DFT results

## LaPb3 (Pm-3m), at 4 GPa
DFT (PBEsol) results
incompressibility: 73 GPa

## Heusler SnNi2Lu (Fm-3m)
r2SCAN meta-GGA results
ΔH_f: -0.48 eV per atom

## MoTiN (I41md)
r2SCAN meta-GGA results
ΔH_f: -0.91 eV per atom

## RbAlTiO4 (Pmm2)
r2SCAN meta-GGA results
calculated density: 3.12 g/cm^3
decomposition energy ΔE_d (compound minus competing phases): 27 meV per atom
E_coh: 5.94 eV per atom

## Hf2Ba2KSbO9 (P-3m1)
DD-r²SCANH with spin-orbit coupling results
lowest direct band-to-band transition energy minus band gap in DD-r2SCANH: 0.16 eV

## GaZnNa (Cmcm)
r2SCAN meta-GGA results
ΔH_f: -0.12 eV per atom

## AlYN2 (P3m1)
PET-MAD-S 1.6 (machine-learned potential) results
elastic tensor component C44: 35.04 GPa
VRH Poisson's ratio: 0.361
polycrystalline longitudinal sound velocity: 6.831 km/s
polycrystalline shear wave velocity: 3.189 km/s
Debye temperature from elastic wave velocities: 440.3 K

## MgIn2S4 (Imma)
DFT (PBE) results
ΔH_f: -0.74 eV per atom

## NaP2N3H2 (P31m)
HSE06 hybrid DFT results
theoretical direct band gap: 5.86 eV
calculated density: 1.96 g/cm^3
decomposition energy ΔE_d (compound minus competing phases): 46 meV per atom

## potassium tin tribromide (KSnBr3) (Cmcm)
HSE06 hybrid DFT results
theoretical band gap E_g: 2.73 eV

## Bi5Hg2Li3Na2 (P3m1)
r²SCAN+rVV10 results
planar-surface α_s: 43 %
localized surface plasmon resonance quality factor −ε_1/ε_2 at 633 nm: 0.00
reflectivity at 633 nm: 54 %
visible light transmittance of a film 10 nm thick: 21 %
variation of reflectance R with polarisation at 633 nm: 11 points

## ZrGa2Al (Fm-3m)
SevenNet-l3i5 (machine-learned potential) results
remark: without LO-TO splitting
highest-frequency Γ mode without LO–TO splitting: 149 cm⁻¹

## ordered Sb2S0.5SeTe1.5 (Cm), two-dimensional structure, N = 2 layers
PET-OMat-S+D3(BJ) (machine-learned potential) results
energy of cleavage: 0.43 J/m^2

## TaSbSe5 (I4mm)
DFT-LDA results
density of electronic states g(E) within roughly 0.2 eV on either side of the Fermi level: 0.436 states/eV per atom

## SnGe (F-43m)
MS2 results
density of electronic states g(E) within roughly 0.4 eV on either side of the Fermi level: 0.043 states/eV per atom

## Cu2Pt (I4/mmm)
r2SCAN meta-GGA results
theoretical band gap E_g: 0.00 eV

## ZrPdCl8 (P2)
the Bethe-Salpeter equation (on r²SCAN's bands) results
Bethe-Salpeter binding energy E_b of the first singlet exciton: 1.450 eV
E(first bright exciton) − E(S_1): 861 meV
total oscillator strength f_tot of the first bright exciton: 0.10 per nm³
oscillator strength of the first bright exciton along its strongest polarization direction: 0.3 per nm³
exciton singlet–triplet splitting: 416.5 meV

## K4ZnP2 (R-3m)
DFT (PBEsol) results
lowest Γ-point phonon frequency excluding acoustic modes (imaginary reported as negative): 52.11 cm⁻¹
isotropic average of the lattice thermal conductivity tensor at room temperature: 1.275 W/(m·K)
κ_L perpendicular to c at room temperature: 1.371 W/(m·K)
κ_L,c(300 K): 1.082 W/(m·K)
direction-averaged lattice contribution to the thermal conductivity at room temperature with every element isotopically pure: 1.281 W/(m·K)

## Al2LaGe2 (P-3m1)
r2SCAN meta-GGA results
ΔH_f: -0.55 eV per atom

## InBP2 (P3m1)
DFT (PBE) results
lowest Γ-point phonon frequency excluding acoustic modes (imaginary reported as negative): 81.17 cm⁻¹

## strontium metatantalate (SrTa2O6) (P4/mmm), compare: structure
LDA against the same structure results
relative energy ΔE_LDA with respect to the trial's reported lower-energy structure: 21 meV per atom

## PtHf2Se4S2 (P3m1), temperature: 300
Boltzmann equation in PET-MAD, on a structure that the potential relaxed and DFT didn't results
coherence (tunnelling) conductivity normalised to total κ_L at room temperature (BTE, MLIP force constants): 1 %
Γ_4ph/Γ_total of heat-carrying modes (300 K, BTE, ML potential): 7 %
MFP below which phonons contribute 50% of κ_lat at room temperature (ML potential, BTE): 65.6 nm

## (210) FeReP surface (Pnma)
RPBE results
hydrogen adsorption energy calculated with the RPBE functional: -0.61 eV
ΔE_OH* (RPBE): -0.55 eV
DFT-RPBE adsorption energy of atomic hydrogen minus that of OH: -0.06 eV

## r-boron nitride (R3m), two-dimensional structure, N = 2 layers
rev-vdW-DF2 results
energy of cleavage: 0.38 J/m^2

## Li2SbBr4 (I4/mmm)
r²SCAN+rVV10 results
lowest plasma energy ħω_p over all polarisations: 0.16 eV
planar-surface α_s: 42 %
localized surface plasmon resonance quality factor −ε_1/ε_2 at 633 nm: 2.24
reflectivity at 633 nm: 66 %

## HgBi2O4 (C2/m)
r²SCAN+rVV10 results
mean atomic volume: 16.4 Å^3/atom

## LuTl2KF6 (Fm-3m)
HSE06 hybrid DFT results
theoretical direct band gap: 5.98 eV
calculated density: 6.03 g/cm^3
decomposition energy ΔE_d (compound minus competing phases): 38 meV per atom

## Pd2As (Fm-3m)
r2SCAN meta-GGA results
mean atomic volume: 16.9 Å^3/atom
experiment: Pd2As (Cmc21): volume 14.98 Å³/atom (diffraction)

## rhombohedral KO3Nb (R3m)
GW (G0W0@PBE) results
theoretical band gap E_g: 3.48 eV

## RhAgO2 (R-3m), lattice parameters set to NaRhO2 values
r2SCAN meta-GGA results
⟨d_NN⟩: 2.131 Å
average nearest-neighbor distance at the 6-coordinate Ag site: 2.401 Å

## Ti2HfB6 (R-3m)
MS2 results
remark: doubtful: it includes the strain energy of another functional's geometry
formation energy referenced to the P6/mmm phases of TiB2 and HfB2: 21.82 meV per atom

## nickel trifluoride (NiF3) (R-3), double counting: following, kelvin: 600
PBEsol+DMFT at 600 K with no U on the anions, paramagnetic results
DMFT bandgap E_g in the PM phase: 1.3 eV
largest PM-state long-lived site magnetic moment along one axis calculated with DMFT: 1.8 μ_B
maximum root-mean-square z component of the instantaneous local moment in DMFT: 1.85 μ_B